r2SCAN gives Ba₄Nb₂TcO₁₂ (R3m, #160) a site moments (Tc) of 0.44 μB.
r2SCAN gives V6CoRh5 (Immm) a site moments (Co) of -1.21 μB.
r2SCAN+rVV10 predicts that KPu₂Cl₆ (P-31m, #162) has a site moments (Pu) of 5.10 μB.
r2SCAN gives TiTaNi₁₄ (P4/mmm, #123) a site moments (Ti) of -0.15 μB and a site moments (Ta) of -0.08 μB.
r2SCAN predicts that Pa2Pu3ZrN6 (C2/m) has a site moments (Pa) of 0.08 μB and a site moments (Zr) of -0.05 μB.
r2SCAN+rVV10 predicts that NaMnUSe₄ (Imma, #74) has a site moments (Mn) of 4.17 μB and a site moments (U) of 1.74 μB.
r2SCAN+U+rVV10 gives manganese(IV) oxide (P6₃mc, #186) a site moments (Mn) of 2.70 μB. In the lab, MnO2 (rutile, P42/mnm) shows an ordered moment of 2.34 μB (for Mn, neutron scattering).
r2SCAN gives TaFeCoPt (Pmmm) a site moments (Ta) of -0.45 μB, a site moments (Fe) of 2.31 μB and a site moments (Co) of 0.55 μB.
r2SCAN+rVV10 gives CuC32N8Cl16 (C2/m) a site moments (Cu) of 0.64 μB.
r2SCAN+rVV10 predicts that Tl₃Mn₂PuSe₆ (C2/m, #12) has a site moments (Mn) of 4.15 μB and a site moments (Pu) of 4.44 μB.
r2SCAN+U predicts that CeU4O10 (I4/mmm) has a site moments (Ce) of 0.54 μB.
r2SCAN+U predicts that FeCrF5 (P-1) has a site moments (Fe) of 3.40 μB.
r2SCAN+rVV10 predicts that V₃MoSe₈ (Pm, #6) has a site moments (Mo) of 0.03 μB.
r2SCAN predicts that Ba2NpF8 (C2/m) has a site moments (Np) of 2.58 μB.
r2SCAN gives Eu₂PdGe (Amm2, #38) a site moments (Pd) of -0.08 μB and a site moments (Ge) of -0.07 μB.
r2SCAN predicts that Sc₂Ti₃Ga₄ (P2₁/c, #14) has a site moments (Sc) of 0.05 μB.
r2SCAN+U gives Cr₂TiO₅ (Cmcm, #63) a site moments (Cr) of 2.40 μB and a site moments (Ti) of 0.09 μB.
r2SCAN+U gives CaCrF₆ (R-3, #148) a site moments (Cr) of 1.64 μB.
r2SCAN predicts that Li₃Pu₂TiS₆ (C2/m, #12) has a site moments (Pu) of 4.70 μB and a site moments (Ti) of 0.80 μB.
r2SCAN+rVV10 predicts that Cs₂BaTa₆O₃Br₁₅ (P-31c, #163) has a site moments (Ta) of 0.04 μB.
r2SCAN gives Ti₂VMn₅B₂ (P4/mbm, #127) a site moments (Ti) of -0.58 μB, a site moments (V) of -1.40 μB and a site moments (B) of -0.17 μB.
r2SCAN gives Mg₃TcN₄ (Pmn2₁, #31) a site moments (Tc) of 0.47 μB.
r2SCAN+U gives TlU(PO4)2 (P-3m1) a site moments (U) of 0.89 μB.
r2SCAN gives WFe₄Ru (F-43m, #216) a site moments (W) of -0.61 μB, a site moments (Fe) of 2.55 μB and a site moments (Ru) of 0.84 μB.
r2SCAN predicts that VFeAs2 (Pmn21) has a site moments (V) of 1.04 μB and a site moments (Fe) of 2.17 μB.
r2SCAN gives ZrTa₂Co₉ (R-3m, #166) a site moments (Zr) of -0.39 μB.
r2SCAN+U gives CuNiRhO4 (Imma) a site moments (Cu) of 0.57 μB, a site moments (Ni) of -1.53 μB and a site moments (Rh) of 0.45 μB.
r2SCAN gives Ta₂NiRh₅ (Pbam, #55) a site moments (Ni) of 0.17 μB.
r2SCAN gives Mn₅GaSe₈ (F-43m, #216) a site moments (Ga) of 0.06 μB.
r2SCAN predicts that ScNi3 (Pm-3m) has a site moments (Sc) of -0.09 μB and a site moments (Ni) of 0.30 μB.
r2SCAN predicts that FeRhPt (Cmcm, #63) has a site moments (Fe) of 3.41 μB, a site moments (Rh) of 0.71 μB and a site moments (Pt) of 0.28 μB.
r2SCAN gives FeZn₃ (Pm-3m, #221) a site moments (Fe) of 2.55 μB and a site moments (Zn) of -0.06 μB.